DFT results

formula	space group	experimental value	theory	remark	bulk/shear modulus ratio	longitudinal speed of sound [km/s]	transverse speed of sound [km/s]	vm [km/s]	θ_Debye [K]	minimum lattice thermal conductivity [W m⁻¹ K⁻¹]
TlGdTe2	R-3m	-	r2SCAN+rVV10	-	1.67	2.93	1.69	1.88	171	0.33
orthorhombic LaY₄Sb₅	Immm	-	r2SCAN+rVV10	metallic, and in good metals electrons carry most of the heat	1.64	4.39	2.55	2.82	269	0.54
tetragonal La₅Zn₃	P4/mmm	-	r2SCAN	metallic, and in good metals electrons carry most of the heat	1.57	3.31	1.94	2.15	208	0.42
monoclinic SrCa₃Ru₄O₁₂	Pm	-	r2SCAN	metallic, and in good metals electrons carry most of the heat	2.36	7.22	3.76	4.20	553	1.6
Sc4RhPt3	P4/mmm	-	r2SCAN	metallic, and in good metals electrons carry most of the heat	3.75	4.45	1.97	2.23	256	0.69
tetragonal CuAu₇Al₂	I4/mmm	-	r2SCAN	metallic, and in good metals electrons carry most of the heat	6.77	3.30	1.16	1.32	151	0.46
monoclinic Cu₂HgGeTeSe₃	Cm	-	r2SCAN+rVV10	-	2.73	3.78	1.88	2.10	217	0.50
tetragonal FeNi₉Al₂	P4/mmm	-	r2SCAN	metallic, and in good metals electrons carry most of the heat	1.92	6.55	3.63	4.04	543	1.6
Cu9Al4	P-43m	-	r2SCAN	metallic, and in good metals electrons carry most of the heat	1.85	6.01	3.37	3.75	483	1.3
rhombohedral ZnCr₂SnO₆	R3	-	r2SCAN+U	-	2.14	7.42	3.98	4.44	604	1.8
orthorhombic TiNF	Pmmn	-	r2SCAN+rVV10	-	1.43	6.44	3.87	4.28	567	1.6
tetragonal MgCdTe₂	I-42d	-	r2SCAN+rVV10	-	3.05	3.48	1.66	1.87	172	0.36
tetragonal CeNi₉Si₂	I4₁/amd	-	r2SCAN	metallic, and in good metals electrons carry most of the heat	2.46	5.98	3.07	3.44	447	1.3
monoclinic Ag₂ZnMnO₄	P2/m	-	r2SCAN+U	-	3.63	5.39	2.42	2.73	355	1.1
MnP-type PtSi	-	-	r2SCAN	metallic, and in good metals electrons carry most of the heat	2.47	4.86	2.49	2.79	337	0.90
Cr2B	C2/m	Cr2B (Cr2B intermetallic, Fddd): Debye temperature 804 K (calorimetric, heat capacity)	r2SCAN	metallic, and in good metals electrons carry most of the heat	1.67	8.90	5.14	5.70	806	2.4
Ruddlesden–Popper NaPrTiO₄	-	-	r2SCAN	-	2.19	6.33	3.37	3.77	477	1.3
tetragonal TiTaRh₆	P4/mmm	-	r2SCAN	metallic, and in good metals electrons carry most of the heat	1.73	6.21	3.54	3.94	484	1.3
tetragonal BiFeO₄	I4₁md	-	r2SCAN+U	-	2.24	6.00	3.17	3.55	460	1.3
orthorhombic Y₃Zn₂Al₃	Cmcm	-	r2SCAN	metallic, and in good metals electrons carry most of the heat	1.40	5.61	3.40	3.76	402	0.89
hexagonal BaAuP	P6₃/mmc	-	r2SCAN+rVV10	metallic, and in good metals electrons carry most of the heat	1.72	3.88	2.22	2.47	250	0.54
CaPt2Si	P6222	-	r2SCAN	metallic, and in good metals electrons carry most of the heat	3.55	4.29	1.94	2.19	243	0.63
PrPdSb	P63/mmc	-	r2SCAN	metallic, and in good metals electrons carry most of the heat	2.50	4.07	2.08	2.33	237	0.54
monoclinic TeSe₂	C2/m	-	r2SCAN+rVV10	-	2.47	2.64	1.35	1.52	142	0.29